{"compound": "CaBiO2Cl", "space_group": "R-3m", "method": "r2SCAN+rVV10", "cell volume per atom [Å³ per atom]": 20.7}
{"compound": "rock-salt niobium carbide", "system": "pressure: 7.5 GPa", "method": "DFT-PBE", "cell volume per atom [Å³ per atom]": 11.2, "experiment": "NbC (Fm-3m) at ambient pressure: volume = 11.16 Å³/atom (diffraction)"}
{"compound": "Cs3Rb3Au2(N3)4", "space_group": "C2/m", "method": "r2SCAN+rVV10", "cell volume per atom [Å³ per atom]": 22.0}
{"compound": "YThSbTe", "space_group": "No. 123", "method": "DFT-r2SCAN", "cell volume per atom [Å³ per atom]": 31.0}
{"compound": "KHg2", "space_group": "No. 74", "method": "DFT-PBEsol", "cell volume per atom [Å³ per atom]": 30.3, "experiment": "volume = 30.55 Å³/atom (diffraction)"}
{"compound": "BeAlB2", "space_group": "No. 63", "method": "r2SCAN+rVV10", "cell volume per atom [Å³ per atom]": 8.3}
{"compound": "NbMo", "space_group": "No. 221", "method": "DFT (LDA)", "cell volume per atom [Å³ per atom]": 15.9}
{"compound": "NH4NbCl3", "space_group": "P21/m", "method": "r2SCAN+rVV10", "cell volume per atom [Å³ per atom]": 14.1}
{"compound": "Sn3Si5", "space_group": "P-4m2", "method": "PET-OMAD-S (machine-learned potential)", "cell volume per atom [Å³ per atom]": 25.0}
{"compound": "NiCuIn3", "space_group": "No. 156", "method": "DFT-PBEsol", "cell volume per atom [Å³ per atom]": 18.0}
{"compound": "gamma-TiAl", "space_group": "P4/mmm", "method": "DFT-PBE", "cell volume per atom [Å³ per atom]": 16.2}
{"compound": "Y3TlZnP4", "space_group": "P-43m", "method": "DFT (LDA)", "cell volume per atom [Å³ per atom]": 28.1}